Calculated properties

Ba5Pd2Sb (I4/mcm) by r2SCAN meta-GGA -> energy above the ground-state hull 37 meV per atom, cohesive energy E_c 3.32 eV/atom, density of states at the Fermi energy 0.80 per eV per atom, Sommerfeld parameter γ from the bare DOS at E_F 15.04 mJ/(mol K²), ρ_calc 5.68 g/cm³, E_form (SOC) -0.704 eV/atom
Th2ScB6C3 (P6/mmm) by r2SCAN meta-GGA -> energy above the ground-state hull 0.0 meV per atom, cohesive energy E_c 7.00 eV/atom, density of states at the Fermi energy 0.23 per eV per atom, Sommerfeld parameter γ from the bare DOS at E_F 6.4 mJ/(mol K²), ρ_calc 7.43 g/cm³, E_form (SOC) -0.668 eV/atom
Ca2GeO4 (calcium orthogermanate) (P21/c) by r2SCAN meta-GGA -> C_V,m at 50 K 20.3 J/(mol K), C_V,m at 100 K 60.9 J/(mol K), C_V,m at 200 K 111.3 J/(mol K), C_V,m at 298 K 135.8 J/(mol K), C_V,m at 600 K 162.4 J/(mol K), C_V,m at 1000 K 170.1 J/(mol K)
TaRh2Zn (Pmmm) by PBEsol+DMFT -> electronic specific-heat coefficient γ 5.084 mJ/(mol K²)
SrPd4CuIn2 (R-3m) by r2SCAN meta-GGA -> energy above the ground-state hull 75 meV per atom, cohesive energy E_c 3.88 eV/atom, density of states at the Fermi energy 0.45 per eV per atom, Sommerfeld parameter γ from the bare DOS at E_F 8.56 mJ/(mol K²), ρ_calc 8.62 g/cm³
CaNiSi2 (Cmcm), (001) surface, 3.9 Å thin film by PBEsol+DMFT -> electronic specific-heat coefficient γ 8.232 mJ/(mol K²)
Cs2LaF6 (P-62m) by r2SCAN meta-GGA -> energy above the ground-state hull 65 meV per atom, cohesive energy E_c 4.45 eV/atom, density of states at the Fermi energy 1.09 per eV per atom, Sommerfeld parameter γ from the bare DOS at E_F 23.04 mJ/(mol K²), ρ_calc 4.81 g/cm³
BaPtAg2In4 (R-3m) by r2SCAN meta-GGA -> energy above the ground-state hull 118 meV per atom, cohesive energy E_c 3.25 eV/atom, density of states at the Fermi energy 0.38 per eV per atom, Sommerfeld parameter γ from the bare DOS at E_F 7.12 mJ/(mol K²), ρ_calc 8.48 g/cm³, E_form (SOC) -0.357 eV/atom
β-beryllium nitride (Be3N2) by PET-OMAD-S (machine-learned potential) -> standard entropy at 298.15 K 41.250 J/(mol K) [experiment: Be3N2 (Ia-3): standard entropy = 34.19 J/(mol K) (298.15 K, low-temperature calorimetry)]
TiSnPt3Se10 (P3m1) by PBEsol+DMFT -> electronic specific-heat coefficient γ 4.92 mJ/(mol K²)
Na6MnSe4 (P63mc) by r²SCAN+rVV10 -> C_V,m at 50 K 101 J/(mol K), C_V,m at 100 K 196 J/(mol K), C_V,m at 200 K 250 J/(mol K), C_V,m at 298 K 263 J/(mol K), C_V,m at 600 K 272 J/(mol K), C_V,m at 1000 K 273 J/(mol K)
Ta3VN3 (Fmm2) by PBEsol+DMFT -> electronic specific-heat coefficient γ 14.546 mJ/(mol K²)
Nb4GaC3 (P63/mmc) by r2SCAN meta-GGA -> phonon contribution to the entropy (T = 50 K) 8.0 J/(mol K), phonon contribution to the entropy (T = 100 K) 39.2 J/(mol K), phonon contribution to the entropy (T = 200 K) 106.4 J/(mol K), phonon contribution to the entropy (T = 298 K) 162.4 J/(mol K), phonon contribution to the entropy (T = 600 K) 283.2 J/(mol K), phonon contribution to the entropy (T = 1000 K) 380.0 J/(mol K)
W5Ni (Cmmm) by PBEsol+DMFT -> electronic specific-heat coefficient γ 9.954 mJ/(mol K²)
SrPd4Au8 (I4/mmm) by r2SCAN meta-GGA -> energy above the ground-state hull 23 meV per atom, cohesive energy E_c 3.79 eV/atom, density of states at the Fermi energy 0.34 per eV per atom, Sommerfeld parameter γ from the bare DOS at E_F 10.5 mJ/(mol K²), ρ_calc 14.52 g/cm³, E_form (SOC) -0.279 eV/atom
ScPdGe (Pnma) by r2SCAN meta-GGA -> energy above the ground-state hull 15 meV per atom, cohesive energy E_c 4.96 eV/atom, density of states at the Fermi energy 0.55 per eV per atom, Sommerfeld parameter γ from the bare DOS at E_F 3.87 mJ/(mol K²), ρ_calc 7.20 g/cm³ [experiment: ScPdGe (P-62m): Sommerfeld coefficient = 6.39 mJ/(mol K²) (from 1 to 5 K, from the heat capacity, on a polycrystal)]
pyrite-type iridium dioxide (IrO2) by a learned potential, harmonic, at constant volume, without any electrons' part, on a structure that the potential relaxed and DFT didn't -> MLIP harmonic C_V(298 K) 50.7 J/(mol K) [experiment: IrO2 (P42/mnm): heat capacity = 57.32 J/(mol K) (298 K)]
Hf6Pt7Al16 (Fm-3m) by r2SCAN meta-GGA -> energy above the ground-state hull 0.0 meV per atom, cohesive energy E_c 5.62 eV/atom, density of states at the Fermi energy 0.28 per eV per atom, Sommerfeld parameter γ from the bare DOS at E_F 19.4 mJ/(mol K²), ρ_calc 10.22 g/cm³, E_form (SOC) -0.946 eV/atom
SrBi2Te4 (R-3m) by r²SCAN+rVV10 -> C_V,m at 50 K 106.4 J/(mol K), C_V,m at 100 K 151.2 J/(mol K), C_V,m at 200 K 168.0 J/(mol K), C_V,m at 298 K 171.5 J/(mol K), C_V,m at 600 K 173.6 J/(mol K), C_V,m at 1000 K 174.3 J/(mol K)
Mn6Co5Ga (Cmmm) by r2SCAN meta-GGA -> energy above the ground-state hull 26 meV per atom, cohesive energy E_c 4.01 eV/atom, density of states at the Fermi energy 0.39 per eV per atom, Sommerfeld parameter γ from the bare DOS at E_F 11.2 mJ/(mol K²), ρ_calc 7.82 g/cm³
Ca4Pu3RuN8 (R-3m) by r2SCAN meta-GGA -> energy above the ground-state hull 36 meV per atom, cohesive energy E_c 5.10 eV/atom, density of states at the Fermi energy 0.24 per eV per atom, Sommerfeld parameter γ from the bare DOS at E_F 9.0 mJ/(mol K²), ρ_calc 8.25 g/cm³, E_form (SOC) -1.238 eV/atom
ordered La2Ga0.5Al0.5 (C2/m) by r2SCAN meta-GGA -> energy above the ground-state hull 59 meV per atom, cohesive energy E_c 4.05 eV/atom, density of states at the Fermi energy 0.74 per eV per atom, Sommerfeld parameter γ from the bare DOS at E_F 5.22 mJ/(mol K²), ρ_calc 6.09 g/cm³
Co7Al (Fm-3m), +1.6% biaxial strain in the (001) plane, other dimensions held by PBEsol+DMFT -> electronic specific-heat coefficient γ 97.76 mJ/(mol K²)
Nb6NiPd (I4/mmm) by r2SCAN meta-GGA -> energy above the ground-state hull 109 meV per atom, cohesive energy E_c 5.97 eV/atom, density of states at the Fermi energy 1.02 per eV per atom, Sommerfeld parameter γ from the bare DOS at E_F 19.28 mJ/(mol K²), ρ_calc 8.95 g/cm³